{"formula": "Al2In2N3P", "sg": "Cm", "case": "[001] axis strained uniaxially by +1%", "xc": "DFT (LDA)", "atomic volume [Å3/atom]": 14.8}
{"formula": "Sn2S3Se", "sg": "P-1", "xc": "r2SCAN+D3(BJ)", "atomic volume [Å3/atom]": 24.2}
{"formula": "C38-type AlMnGe", "case": "[001] axis strained uniaxially by +2%", "measured": "unstrained AlMnGe (P4/nmm): volume 15.15 Å³/atom (diffraction)", "xc": "r2SCAN+rVV10", "atomic volume [Å3/atom]": 14.9}
{"formula": "SnZn4Au3Ba2", "sg": "P-4m2", "xc": "DFT-r2SCAN", "atomic volume [Å3/atom]": 23.2}
{"formula": "AlCuTa", "sg": "P4/nmm", "xc": "DFT-r2SCAN", "atomic volume [Å3/atom]": 15.3}
{"formula": "AgNb2Ta3", "sg": "P4/mmm", "xc": "MS0", "atomic volume [Å3/atom]": 17.6}
{"formula": "InMg5Sr6", "sg": "Cmmm", "xc": "DFT-r2SCAN", "atomic volume [Å3/atom]": 36.1}
{"formula": "HgCuAgGeSe4", "sg": "I-4", "case": "biaxially strained by -1% in the (100) plane", "xc": "N12", "atomic volume [Å3/atom]": 24.5}
{"formula": "CrGa", "sg": "P213", "measured": "CrGa (R-3m): volume 13.78 Å³/atom (diffraction)", "xc": "MACE-MPA-0 (machine-learned potential)", "remark": "not the ground state", "atomic volume [Å3/atom]": 14.5}
{"formula": "In4AuCuSc6", "sg": "I4/mmm", "xc": "SG4", "atomic volume [Å3/atom]": 20.5}
{"formula": "ZnAgSb", "sg": "C2/m", "xc": "DFT-r2SCAN", "atomic volume [Å3/atom]": 22.6}
{"formula": "Y5Ge4Te", "sg": "Pmmn", "xc": "DFT-r2SCAN", "atomic volume [Å3/atom]": 24.1}
{"formula": "GaSb", "xc": "DFT-r2SCAN", "atomic volume [Å3/atom]": 28.8}
{"formula": "BePdSr2", "sg": "R3m", "xc": "r2SCAN+rVV10", "atomic volume [Å3/atom]": 29.9}
{"formula": "Ta2AgO6", "sg": "P4/mmm", "xc": "DFT-r2SCAN", "atomic volume [Å3/atom]": 13.5}
{"formula": "Hf2LiCl6", "sg": "P-31m", "case": "external pressure of 2 GPa", "xc": "HISS", "atomic volume [Å3/atom]": 20.5}
{"formula": "Ga2Au4Sc3", "sg": "C2/m", "xc": "DFT-r2SCAN", "atomic volume [Å3/atom]": 18.4}
{"formula": "AlCo", "sg": "P4/mmm", "xc": "MS0", "atomic volume [Å3/atom]": 11.2}
{"formula": "Co4InSe8", "sg": "F-43m", "xc": "DFT-r2SCAN", "atomic volume [Å3/atom]": 20.6}
{"formula": "Cu6LiO8", "sg": "Fm-3m", "xc": "DFT-r2SCAN", "atomic volume [Å3/atom]": 11.9}
{"formula": "Ba2SeS2", "sg": "C2/m", "xc": "PET-MAD-S 1.6 (machine-learned potential)", "atomic volume [Å3/atom]": 31.3}
{"formula": "AlHg2KS4", "sg": "I222", "case": "external pressure of 1 GPa", "xc": "DFT (LDA)", "atomic volume [Å3/atom]": 23.0}
{"formula": "Rh4Nd4Ge3", "sg": "C2/c", "xc": "DFT-r2SCAN", "atomic volume [Å3/atom]": 20.6}
{"formula": "C26H18Cl6FeN10S2", "sg": "P-1", "xc": "r2SCAN+rVV10", "atomic volume [Å3/atom]": 11.7}
{"formula": "AuCdCsS2", "sg": "Cmme", "measured": "volume 27.93 Å³/atom (diffraction)", "xc": "r2SCAN+D3", "atomic volume [Å3/atom]": 27.8}
{"formula": "Pb2TeI2", "sg": "R-3m", "xc": "vdW-DF3-opt2", "atomic volume [Å3/atom]": 39.0}
{"formula": "SnBa3N", "sg": "P6_3/mmc", "xc": "r2SCAN+rVV10", "atomic volume [Å3/atom]": 33.7}
{"formula": "Y2ScInN4", "sg": "Pmm2", "xc": "DFT-r2SCAN", "atomic volume [Å3/atom]": 13.4}
{"formula": "BiCsCl14", "sg": "P1", "xc": "r2SCAN+rVV10", "atomic volume [Å3/atom]": 33.5}
{"formula": "PtFeSr2O6", "sg": "P2_1/c", "xc": "DFT-r2SCAN", "atomic volume [Å3/atom]": 12.1}
{"formula": "Al5CuRu4", "sg": "P-6m2", "xc": "MS-PBEl", "atomic volume [Å3/atom]": 13.9}
{"formula": "zircon-type LuPO4", "sg": "I4_1/amd", "measured": "volume 11.40 Å³/atom (diffraction)", "xc": "r2SCANh", "atomic volume [Å3/atom]": 11.4}